Compound	Space group	System	measured	Functional	Remark	Result
Ge$_{3}$Ni$_{4}$RhY$_{2}$	P$\bar{4}$m2	-	-	r2SCAN	-	bare Drude plasma energy 4.11 eV; minimum unscreened plasma energy over polarizations 2.57 eV; energy of the lowest-lying plasmon 15.97 eV; Q$_{LSP}$ (−ε′/ε″) at 633 nm 0.27; α$_{s}$ (opaque sample) 40 %; visible light transmittance of a 10 nm film 30 %
B$_{2}$FeO$_{6}$Sr$_{2}$	C2/m	-	-	r²SCAN+U	-	net magnetic moment μ 0.00 μB/atom
Al$_{5}$As$_{9}$In$_{4}$	I$\bar{4}$m2	start: r²SCAN, carriers: holes	-	G0W0 from r²SCAN	-	assured hole density-of-states effective mass (G0W0) 0.50 m₀
InNi$_{3}$Sb$_{2}$Y$_{3}$	Imm2	(130) slab, non-spin-polarized	-	r2SCAN	-	workfunction 3.76 eV
Ba3Sc2F12	P4/mbm	at 300 K	-	r2SCAN	-	median phonon MFP for thermal transport 13 nm; median group velocity of heat-carrying phonons 2.2 km s⁻¹; κ-weighted median phonon relaxation time 5.4 ps
C2H6CoO6	P21/c	-	-	HSE06	-	largest unsigned sphere-projected magnetic moment among cobalt sites 2.65 Bohr magnetons
CaCl2-type Br$_{2}$Ca	-	-	formation enthalpy -2.36 eV/atom (single crystal, 298.15 K, solution calorimetry)	BEEF-vdW, with its ensemble's spread	-	E$_{f}$ -2.12 eV atom⁻¹
In$_{x}$Ga$_{1-x}$Se (x = 0.104)	P6$_{3}$/mmc	substitutionally disordered alloy	-	r²SCAN+rVV10	-	mean nearest-neighbour In–Ga distance 2.59 Å; mean nearest-neighbour In–Se distance 2.63 Å; mean separation between nearest-neighbor gallium atoms 2.44 Å; mean nearest-neighbour Ga–Se distance 2.46 Å
hexagonal CsMnF3	P63/mmc	-	-	r²SCAN+U	-	Pugh's ductility index (B/G) 2.16; longitudinal acoustic velocity 4.34 km s⁻¹; transverse sound velocity 2.33 km s⁻¹; v$_{m}$ 2.60 km s⁻¹; Θ$_{D}$ 301 K; minimum phonon thermal conductivity 0.76 W/(m K)
Cl$_{2}$Ni$_{3}$O$_{10}$Se$_{4}$	C2/m	-	-	r²SCAN+U	-	calculated band gap E$_{g}$ 3.49 eV
AuBaCrTe$_{3}$	P2$_{1}$/m	-	-	r²SCAN+rVV10	-	average Bader volume per Ba atom 27.4 Å3; average Bader volume per Au atom 22.5 Å3; average Bader volume per Cr atom 12.8 Å3; average Bader volume per Te atom 36.6 Å3
LaO$_{7}$YZr$_{2}$	Imma	-	-	HSE06	-	ε$_{inf}$ 4.14; real part of the refractive index 2.03; Δn 0.001; reflectance R (hν < E$_{g}$) 0.116; electronic polarizability 18.5 Å³ per formula unit
SrPd2PtAs	P4/nmm	-	-	r2SCAN	-	bare Drude plasma energy 3.49 eV; minimum unscreened plasma energy over polarizations 3.06 eV; energy of the lowest-lying plasmon 12.22 eV; Q$_{LSP}$ (−ε′/ε″) at 633 nm 0.06; α$_{s}$ (opaque sample) 47 %; visible light transmittance of a 10 nm film 32 %
Sc$_{2}$Zn$_{9}$Zr	R$\bar{3}$m	-	-	r2SCAN	-	shear elastic modulus 55.2 GPa; Young's modulus of elasticity 140 GPa; transverse contraction ratio 0.27; theoretical density 6.68 g cm⁻³; bulk modulus of elasticity 101 GPa; elastic anisotropy index Aᵁ 0.14
amorphous Zn-doped In$_{2}$O$_{3}$ (7 cation % Zn)	-	-	-	r²SCAN with HSE06's shift	a learned potential made the glass	RI at 633 nm 2.160
AlNi$_{12}$Zr$_{3}$	P4/mmm	-	-	r2SCAN	-	mean atomic volume 12.3 Å3/atom
I-Cu$_{2}$Se$_{4}$W	-	-	-	r²SCAN+rVV10	-	stiffness matrix element C$_{11}$ 96.9 GPa; stiffness matrix element C$_{12}$ 14.8 GPa; stiffness matrix element C$_{13}$ 12.4 GPa; stiffness matrix element C$_{33}$ 30.0 GPa; stiffness matrix element C$_{44}$ 12.6 GPa; stiffness matrix element C$_{66}$ 23.0 GPa
ordered Cd$_{0.5}$Zn$_{0.5}$S	P3m1	-	-	r2SCAN	-	bulk modulus 66 GPa
Cd$_{x}$Zn$_{1-x}$Se (x = 0.5)	P6$_{3}$mc	substitutionally disordered alloy	-	r²SCAN+rVV10	-	E$_{f}$ -0.76 eV atom⁻¹
c-BN	-	uniaxial strain ε = +1% along [001]	unstrained BN (F-43m): refractive index 2.1 (300 K, infrared); unstrained BN (hexagonal layered (hBN), P63/mmc): size of the birefringence 0.9 (single crystal, at 250 nm, optically negative, imaging spectroscopic ellipsometry); unstrained BN (zincblende, F-43m): electronic permittivity 4.5	PBEsol	-	wavenumber of the lowest-lying optical phonon at the Brillouin zone centre (negative if imaginary) 1035 cm⁻¹; average electronic part of the relative permittivity 4.639; static refractive index n(0) averaged over directions 2.154; linear birefringence (e-ray index minus o-ray index) 0.013
Ba2Pt4CuSb3	P-4m2	-	-	r2SCAN	-	real part of the dielectric function at 633 nm 2.0; Im(ε) at 633 nm 14
C$_{3}$Cr$_{4}$Ti$_{2}$Zn$_{3}$	C2/c	-	-	r2SCAN	-	plasma frequency 1.21 eV; Fermi velocity v$_{F}$ (rms) 1.70 ×10⁵ m/s; interconnect figure of merit ρλ 66.8 ×10⁻¹⁶ Ω m²; ω$_{p}$,min 1.06 eV; Drude plasma energy (maximum over directions) 1.35 eV; product of resistivity and electron mean free path along the most favourable axis 59.0 ×10⁻¹⁶ Ω m²
Br$_{2}$CoTh$_{2}$	C2/m	-	-	r²SCAN+rVV10	-	bare Drude plasma energy 2.37 eV; minimum unscreened plasma energy over polarizations 0.22 eV; energy of the lowest-lying plasmon 1.76 eV; above-plasmon transparency window width 0.00 eV; α$_{s}$ (opaque sample) 65 %; visible light transmittance of a 10 nm film 45 %
CNbPV	P$\bar{6}$m2	-	-	r2SCAN	-	colour parameter L* 76; CIELAB a* 2; CIELAB yellow-blue coordinate b* 1; CIELAB chroma C* 3